Simulation summary

r²SCAN gives rock-salt barium sulfide (+0.5% biaxial strain in the (001) plane) a volume of 33 Å³ per atom. Experimentally, unstrained BaS (Fm-3m) has a volume of 32.58 Å³/atom (diffraction). PBE+D2 predicts that an isolated sheet of boron nitride (two layers, parallel, N over N) has a binding energy of the two layers of 0.289 J/m². HSE06@PBE predicts that an isolated sheet of rhombohedral In2TeSe (R3m) (1 layer) has a computed smallest direct gap of 1.779 eV. r²SCAN gives hexagonal BaAg5 (P6/mmm) a formation energy of -0.2 eV per atom. r²SCAN gives hexagonal Ti5Sn (P-62m) a computed band gap of 0.0 eV. r²SCAN gives RuPO4 (Cmcm) a volume of 11 Å³ per atom. r²SCAN predicts that rhombohedral LiRuMoO6 (R3) has a volume of 11 Å³ per atom. GLLB-SC gives tetragonal ScGaAl2N4 (P-42m) (at 10 GPa) a computed smallest direct gap of 5.745 eV. GGA-PBEsol predicts that rock-salt hafnium carbide (+1% biaxial strain in the (110) plane) has a density of states within about 0.2 eV of the Fermi level of 0.145 states/eV per atom, a Drude plasma energy (mean over directions) of 3.542 eV, a resistivity times mean free path, ρλ (mean over directions) of 27.38 10⁻¹⁶ Ω m², an energy relative to the unstrained cell of 4.166 meV/atom and a mean in-plane stress, positive in tension of 5.406 GPa. PBEsol+DMFT at 600 K, paramagnetic gives tetragonal Rb2NiPdF6 (P4/mmm) (double counting: following, kelvin: 600) a paramagnet's gap by DMFT of 4.0 eV, a paramagnet's largest lasting local moment along one axis by DMFT of 1.9 μB and a largest instantaneous local moment along one axis by DMFT of 1.95 μB. r²SCAN gives monoclinic AgCaF5 (P21) (no spin) a computed least direct gap of 2.22 eV. r2SCAN+rVV10 predicts that sulvanite-type copper tantalum telluride has a lowest optical vibration at Γ of 64 cm⁻¹ and a highest vibration at Γ, with the longitudinal shift of 228 cm⁻¹. r2SCAN+rVV10 predicts that monoclinic Na2LiGa3I12 (P21/c) has a largest Brillouin figure n⁷p²/ρv of 964.3 10⁻⁹ m² s/kg, a change of the mean refractive index with pressure of 98.08 10⁻³ per GPa, a largest stress-optic coefficient of 56.65 per TPa and a largest acousto-optic figure of merit for longitudinal sound of 305.5 10⁻¹⁵ s³/kg. GGA-PBEsol predicts that tetragonal lead titanate (P4mm) (+0.75% biaxial strain in the (001) plane) has a lowest optical phonon at the zone centre (negative if imaginary) of 79.72 cm⁻¹. GGA-PBE gives tetragonal Sn2CGe (P-4m2) a volume of 23 Å³ per atom. PET-MAD-S 1.6 (machine-learned potential) predicts that BaSrTi2O6 (Pmm2) (+2.4% uniaxial strain along [001], other dimensions held) has an energy relative to the unstrained cell of 4.447 meV/atom and a uniaxial stress, positive in tension of 4.538 GPa.